DFT results

[PBEsol] α-quartz silica (SiO2): lowest zone-centre optic mode frequency (negative when imaginary) = 121.4 1/cm, isotropically averaged linear thermal expansion coefficient (TEC) at room temperature = 14.11 ppm/K, linear thermal expansivity normal to the c-axis at room temperature = 15.47 ppm/K, α_c at room temperature = 11.39 ppm/K, heat-capacity-weighted average of the mode Grüneisen parameters at room temperature = 0.665, constant-pressure heat capacity (Cp) at room temperature = 45.60 J/(mol K) [lab value: linear thermal expansion coefficient 14 10⁻⁶/K (quartz, 293 to 473 K), linear thermal expansion coefficient 14 10⁻⁶/K (quartz, in the basal plane, 273 to 373 K), linear thermal expansion coefficient 7.5 10⁻⁶/K (along c, 298.15 K, fit to critically evaluated published measurements), Grüneisen parameter 0.71 (quartz, 298 K), heat capacity 44.4 J/(mol K) (298.15 K, evaluated compilation)]
[PBEsol+DMFT] titanium tantalum vanadium nitride (Ti2TaVN2) in P4mm: Sommerfeld coefficient γ = 10.332 mJ/(mol K²)
[r²SCAN] Au-Ga compound Au7Ga3 in P63mc: energy above hull (E_hull) = 27 meV atom⁻¹, atomisation energy per atom = 3.36 eV/atom, electronic DOS g(E_F) = 0.29 per eV per atom, bare electronic specific heat coefficient γ = 6.8 mJ/(mol K²), mass per unit volume = 14.69 g cm⁻³, formation energy with SOC = -0.117 eV/atom
[r²SCAN] Hf2FePtSb2 in I-42d: C_V at 50 K = 44.4 J/(mol K), C_V at 100 K = 99.6 J/(mol K), C_V at 200 K = 133.2 J/(mol K), C_V at 298 K = 142.2 J/(mol K), C_V at 600 K = 147.6 J/(mol K), C_V at 1000 K = 148.8 J/(mol K)
[PBEsol+DMFT] L12 PtNi3 in Pm-3m, +1.5% biaxial strain in the (001) plane, other dimensions held: Sommerfeld coefficient γ = 45.48 mJ/(mol K²)
[r²SCAN+rVV10] tin selenide (Sn5Se6) in C2/m: C_V at 50 K = 154 J/(mol K), C_V at 100 K = 232 J/(mol K), C_V at 200 K = 263 J/(mol K), C_V at 298 K = 270 J/(mol K), C_V at 600 K = 273 J/(mol K), C_V at 1000 K = 274 J/(mol K)
[r²SCAN] CeRh4B4 in P42/nmc: energy above hull (E_hull) = 51 meV atom⁻¹, atomisation energy per atom = 6.21 eV/atom, electronic DOS g(E_F) = 0.61 per eV per atom, bare electronic specific heat coefficient γ = 12.96 mJ/(mol K²), mass per unit volume = 9.26 g cm⁻³
[PBEsol+DMFT] VPd2Pt in P4/mmm: Sommerfeld coefficient γ = 50.80 mJ/(mol K²)
[r²SCAN] scandium chromium zinc carbide (Sc2Cr4Zn3C3) in C2/c: energy above hull (E_hull) = 0.0 meV atom⁻¹, atomisation energy per atom = 4.41 eV/atom, electronic DOS g(E_F) = 0.36 per eV per atom, bare electronic specific heat coefficient γ = 10.1 mJ/(mol K²), mass per unit volume = 5.85 g cm⁻³
[r²SCAN] Ag-Zn-Al compound Ag2Zn9Al in P4/mmm: energy above hull (E_hull) = 53 meV atom⁻¹, atomisation energy per atom = 1.86 eV/atom, electronic DOS g(E_F) = 0.27 per eV per atom, bare electronic specific heat coefficient γ = 7.6 mJ/(mol K²), mass per unit volume = 7.75 g cm⁻³
[r²SCAN] Y-Mn-Ir compound Y2MnIr3 in R-3m: energy above hull (E_hull) = 0.0 meV atom⁻¹, atomisation energy per atom = 6.30 eV/atom, electronic DOS g(E_F) = 0.52 per eV per atom, bare electronic specific heat coefficient γ = 7.44 mJ/(mol K²), mass per unit volume = 12.62 g cm⁻³, formation energy with SOC = -0.828 eV/atom
[PET-MAD, harmonic, at constant volume, on a structure that the potential relaxed and DFT didn't] iron silicide (FeSi3) in P2/m: constant-volume heat capacity C_V at 298 K (MLIP, harmonic approximation) = 83.6 J/(mol K)
[r²SCAN] Pd2Al3 alloyed with Ni at 2 of 8 Pd positions: volume change on formation from the elements = 1.64 %, formation energy (E_form) = -0.7568 eV/atom, reaction energy for formation from competing phases = 0.0109 eV/atom
[r²SCAN] NaNbO2F2 in P21/c: C_V at 50 K = 22.2 J/(mol K), C_V at 100 K = 57.6 J/(mol K), C_V at 200 K = 100.8 J/(mol K), C_V at 298 K = 120.6 J/(mol K), C_V at 600 K = 140.4 J/(mol K), C_V at 1000 K = 146.4 J/(mol K)
[r²SCAN] potassium dibromotetranitroplatinate(IV) (K2Pt(NO2)4Br2) in P21/c: S_vib(50 K) = 63 J/(mol K), S_vib(100 K) = 167 J/(mol K), S_vib(200 K) = 328 J/(mol K), S_vib(298 K) = 442 J/(mol K), S_vib(600 K) = 677 J/(mol K), S_vib(1000 K) = 872 J/(mol K)
[r²SCAN] rhombohedral lanthanum tungsten nitride (LaWN3): C_V at 50 K = 20.5 J/(mol K), C_V at 100 K = 46.5 J/(mol K), C_V at 200 K = 78.5 J/(mol K), C_V at 298 K = 95.5 J/(mol K), C_V at 600 K = 115.0 J/(mol K), C_V at 1000 K = 121.0 J/(mol K)